formula; symmetry; method; result; expt.
F4 Fe1 Sn1; #2; hybrid DFT (HSE06); size of the largest magnetic moment inside any iron atomic sphere 3.46 μ_B; -
Ca2Mn3O8; C2/m; hybrid DFT (HSE06); size of the largest magnetic moment inside any manganese atomic sphere 2.65 μ_B; ordered moment 2 μB (for Mn, 4 K, neutron powder diffraction)
La2CuCoO6; R-3; hybrid DFT (HSE06); "size of the largest magnetic moment inside any cobalt atomic sphere 2.97 μ_B; size of the largest magnetic moment inside any copper atomic sphere 1.01 μ_B"; -
C12H11Cl3N3Ru; #2; hybrid DFT (HSE06); size of the largest magnetic moment inside any ruthenium atomic sphere 0.62 μ_B; -